Computed values

Ni2CuAl (space group Pmmm)
functional: PBEsol
lowest zone-center optical phonon frequency (negative if imaginary): 178.7 cm^-1
orientation-averaged linear thermal expansion coefficient α_L(300 K): 11.41 ppm/K
Grüneisen coefficient at a temperature of 300 K: 1.869
isobaric heat capacity C_p at T = 300 K: 93.00 J/(mol K)
entropy (298.15 K): 108.24 J/(mol K)

Ti2TaPb (space group P4/mmm)
functional: PBEsol
lowest zone-center optical phonon frequency (negative if imaginary): 102.0 cm^-1
orientation-averaged linear thermal expansion coefficient α_L(300 K): 9.287 ppm/K
Grüneisen coefficient at a temperature of 300 K: 1.653
isobaric heat capacity C_p at T = 300 K: 97.72 J/(mol K)
entropy (298.15 K): 139.40 J/(mol K)

In4P2AsSb (space group P-4m2)
functional: PET-OMAD-S (machine-learned potential)
lowest zone-center optical phonon frequency (negative if imaginary): 39.75 cm^-1
orientation-averaged linear thermal expansion coefficient α_L(300 K): 4.094 ppm/K
Grüneisen coefficient at a temperature of 300 K: 0.481
isobaric heat capacity C_p at T = 300 K: 187.44 J/(mol K)
entropy (298.15 K): 298.64 J/(mol K)

K2HgSnTe4 (space group I-42m)
functional: PBEsol
lowest zone-center optical phonon frequency (negative if imaginary): 26.96 cm^-1
orientation-averaged linear thermal expansion coefficient α_L(300 K): 28.61 ppm/K
α_⊥c(300 K): 31.58 ppm/K
linear thermal expansivity along c at 300 K: 22.66 ppm/K
Grüneisen coefficient at a temperature of 300 K: 1.325
isobaric heat capacity C_p at T = 300 K: 202.40 J/(mol K)

Al2GaIn2N5 (space group No. 119)
functional: PET-OMAD-S (machine-learned potential)
lowest zone-center optical phonon frequency (negative if imaginary): 85.50 cm^-1
orientation-averaged linear thermal expansion coefficient α_L(300 K): 3.615 ppm/K
Grüneisen coefficient at a temperature of 300 K: 0.758
isobaric heat capacity C_p at T = 300 K: 178.4 J/(mol K)
entropy (298.15 K): 175.3 J/(mol K)

SnHfO4 (space group No. 65)
functional: PBEsol
lowest zone-center optical phonon frequency (negative if imaginary): 119.2 cm^-1
orientation-averaged linear thermal expansion coefficient α_L(300 K): 2.744 ppm/K
Grüneisen coefficient at a temperature of 300 K: 0.658
isobaric heat capacity C_p at T = 300 K: 114.60 J/(mol K)
entropy (298.15 K): 116.88 J/(mol K)

MoNb (space group No. 65)
functional: PET-OMAD-S (machine-learned potential)
lowest zone-center optical phonon frequency (negative if imaginary): 173.9 cm^-1
orientation-averaged linear thermal expansion coefficient α_L(300 K): 6.007 ppm/K
Grüneisen coefficient at a temperature of 300 K: 1.528
isobaric heat capacity C_p at T = 300 K: 47.24 J/(mol K)
entropy (298.15 K): 61.44 J/(mol K)

OsO2 (space group Pa-3)
functional: r2SCAN
lowest zone-center optical phonon frequency (negative if imaginary): 170.7 cm^-1
orientation-averaged linear thermal expansion coefficient α_L(300 K): 3.922 ppm/K
Grüneisen coefficient at a temperature of 300 K: 1.330
isobaric heat capacity C_p at T = 300 K: 53.79 J/(mol K)
entropy (298.15 K): 45.45 J/(mol K)
expt.: OsO2 (rutile, P42/mnm): linear thermal expansion coefficient = 2.1 10⁻⁶/K (in the basal plane, 298 K); OsO2 (tetragonal, P42/mnm): heat capacity = 57.09 J/(mol K) (298 K), standard entropy = 51.88 J/(mol K) (298 K)

AgCu3 (space group Pmmm)
functional: PET-OMAD-S (machine-learned potential)
lowest zone-center optical phonon frequency (negative if imaginary): 111.3 cm^-1
orientation-averaged linear thermal expansion coefficient α_L(300 K): 14.89 ppm/K
Grüneisen coefficient at a temperature of 300 K: 2.052
isobaric heat capacity C_p at T = 300 K: 97.56 J/(mol K)
entropy (298.15 K): 139.00 J/(mol K)

Al5Cr (space group No. 182)
functional: PBEsol
lowest zone-center optical phonon frequency (negative if imaginary): 152.1 cm^-1
orientation-averaged linear thermal expansion coefficient α_L(300 K): 12.03 ppm/K
α_⊥c(300 K): 12.62 ppm/K
linear thermal expansivity along c at 300 K: 10.85 ppm/K
Grüneisen coefficient at a temperature of 300 K: 1.685
isobaric heat capacity C_p at T = 300 K: 134.04 J/(mol K)

alpha-SnS, at p = 3 GPa
functional: PET-OMAD-S (machine-learned potential)
lowest zone-center optical phonon frequency (negative if imaginary): 33.43 cm^-1
orientation-averaged linear thermal expansion coefficient α_L(300 K): 9.170 ppm/K
Grüneisen coefficient at a temperature of 300 K: 0.881
isobaric heat capacity C_p at T = 300 K: 47.72 J/(mol K)
entropy (298.15 K): 75.30 J/(mol K)
expt.: SnS (Pnma) at ambient pressure: heat capacity = 49.3 J/(mol K) (298 K), standard entropy = 77 J/(mol K) (298 K, marked uncertain); SnS (α, Pnma) at ambient pressure: linear thermal expansion coefficient = 14.1 10⁻⁶/K (300 K, average over axes)

CrMoW2 (space group No. 225)
functional: PET-OMAD-S (machine-learned potential)
lowest zone-center optical phonon frequency (negative if imaginary): 163.6 cm^-1
orientation-averaged linear thermal expansion coefficient α_L(300 K): 5.593 ppm/K
Grüneisen coefficient at a temperature of 300 K: 1.730
isobaric heat capacity C_p at T = 300 K: 93.76 J/(mol K)
entropy (298.15 K): 120.68 J/(mol K)

TaSiBi (space group No. 129)
functional: PET-OMAD-S (machine-learned potential)
lowest zone-center optical phonon frequency (negative if imaginary): 80.31 cm^-1
orientation-averaged linear thermal expansion coefficient α_L(300 K): 8.986 ppm/K
Grüneisen coefficient at a temperature of 300 K: 1.615
isobaric heat capacity C_p at T = 300 K: 70.20 J/(mol K)
entropy (298.15 K): 99.33 J/(mol K)

AlB2-type NbB2 (space group P6/mmm)
functional: PBEsol
lowest zone-center optical phonon frequency (negative if imaginary): 434.1 cm^-1
orientation-averaged linear thermal expansion coefficient α_L(300 K): 5.593 ppm/K
α_⊥c(300 K): 3.114 ppm/K
linear thermal expansivity along c at 300 K: 10.55 ppm/K
Grüneisen coefficient at a temperature of 300 K: 1.694
isobaric heat capacity C_p at T = 300 K: 49.53 J/(mol K)
expt.: linear thermal expansion coefficient = 8 10⁻⁶/K, linear thermal expansion coefficient = 5.51 10⁻⁶/K (polycrystal, in the basal plane, 298 to 1023 K, high-temperature X-ray diffraction), linear thermal expansion coefficient = 8.5 10⁻⁶/K (powder, along c, 300 K, high-temperature X-ray diffraction), heat capacity = 47.78 J/(mol K)

Zr4CN3 (space group Pmmm)
functional: r2SCAN
lowest zone-center optical phonon frequency (negative if imaginary): 139.1 cm^-1
orientation-averaged linear thermal expansion coefficient α_L(300 K): 6.182 ppm/K
Grüneisen coefficient at a temperature of 300 K: 1.778
isobaric heat capacity C_p at T = 300 K: 159.36 J/(mol K)
entropy (298.15 K): 148.64 J/(mol K)

Y3SnC (space group Pm-3m)
functional: PET-OMAD-S (machine-learned potential)
lowest zone-center optical phonon frequency (negative if imaginary): 109.9 cm^-1
orientation-averaged linear thermal expansion coefficient α_L(300 K): 8.678 ppm/K
Grüneisen coefficient at a temperature of 300 K: 1.326
isobaric heat capacity C_p at T = 300 K: 114.50 J/(mol K)
entropy (298.15 K): 163.15 J/(mol K)

CaLaPdCu (space group F-43m)
functional: PET-OMAD-S (machine-learned potential)
lowest zone-center optical phonon frequency (negative if imaginary): 69.18 cm^-1
orientation-averaged linear thermal expansion coefficient α_L(300 K): 15.79 ppm/K
Grüneisen coefficient at a temperature of 300 K: 1.529
isobaric heat capacity C_p at T = 300 K: 99.60 J/(mol K)
entropy (298.15 K): 183.56 J/(mol K)

LuOF (space group Pnma)
functional: PET-OMAD-S (machine-learned potential)
remark: doubtful: it relaxed to a cell whose proportions differ from the given one's by over 8%
lowest zone-center optical phonon frequency (negative if imaginary): 68.31 cm^-1
orientation-averaged linear thermal expansion coefficient α_L(300 K): 18.97 ppm/K
Grüneisen coefficient at a temperature of 300 K: 2.508
isobaric heat capacity C_p at T = 300 K: 66.60 J/(mol K)
entropy (298.15 K): 70.17 J/(mol K)

HgCdMgS3 (space group No. 8)
functional: PET-OMAD-S (machine-learned potential)
lowest zone-center optical phonon frequency (negative if imaginary): 36.30 cm^-1
orientation-averaged linear thermal expansion coefficient α_L(300 K): 2.666 ppm/K
Grüneisen coefficient at a temperature of 300 K: 0.295
isobaric heat capacity C_p at T = 300 K: 137.40 J/(mol K)
entropy (298.15 K): 215.40 J/(mol K)

Lu2Se3 (space group C2/m)
functional: PBEsol
lowest zone-center optical phonon frequency (negative if imaginary): 62.65 cm^-1
orientation-averaged linear thermal expansion coefficient α_L(300 K): 10.66 ppm/K
Grüneisen coefficient at a temperature of 300 K: 0.979
isobaric heat capacity C_p at T = 300 K: 121.65 J/(mol K)
entropy (298.15 K): 200.15 J/(mol K)

SnPtS4 (space group P2/m)
functional: r2SCAN
lowest zone-center optical phonon frequency (negative if imaginary): 64.91 cm^-1
orientation-averaged linear thermal expansion coefficient α_L(300 K): 9.496 ppm/K
Grüneisen coefficient at a temperature of 300 K: 1.407
isobaric heat capacity C_p at T = 300 K: 137.52 J/(mol K)
entropy (298.15 K): 178.68 J/(mol K)

2H delafossite GaCuO2
functional: PBEsol
lowest zone-center optical phonon frequency (negative if imaginary): 54.28 cm^-1
orientation-averaged linear thermal expansion coefficient α_L(300 K): 6.732 ppm/K
α_⊥c(300 K): 9.227 ppm/K
linear thermal expansivity along c at 300 K: 1.742 ppm/K
Grüneisen coefficient at a temperature of 300 K: 1.079
isobaric heat capacity C_p at T = 300 K: 78.20 J/(mol K)

MgCa2S3 (space group No. 164)
functional: r2SCAN
lowest zone-center optical phonon frequency (negative if imaginary): 128.1 cm^-1
orientation-averaged linear thermal expansion coefficient α_L(300 K): 13.99 ppm/K
α_⊥c(300 K): 14.26 ppm/K
linear thermal expansivity along c at 300 K: 13.44 ppm/K
Grüneisen coefficient at a temperature of 300 K: 1.570
isobaric heat capacity C_p at T = 300 K: 139.68 J/(mol K)

orthorhombic Ga2Se3 (space group Imm2)
functional: PBEsol
lowest zone-center optical phonon frequency (negative if imaginary): 44.92 cm^-1
orientation-averaged linear thermal expansion coefficient α_L(300 K): 9.957 ppm/K
Grüneisen coefficient at a temperature of 300 K: 0.594
isobaric heat capacity C_p at T = 300 K: 118.50 J/(mol K)
entropy (298.15 K): 185.80 J/(mol K)
expt.: Ga2Se3 (monoclinic, Cc): linear thermal expansion coefficient = 8.9 10⁻⁶/K; Ga2Se3 (phase not stated): heat capacity = 27.786 cal/(mol K) (298 K), standard entropy = 192.1 J/(mol K) (298 K)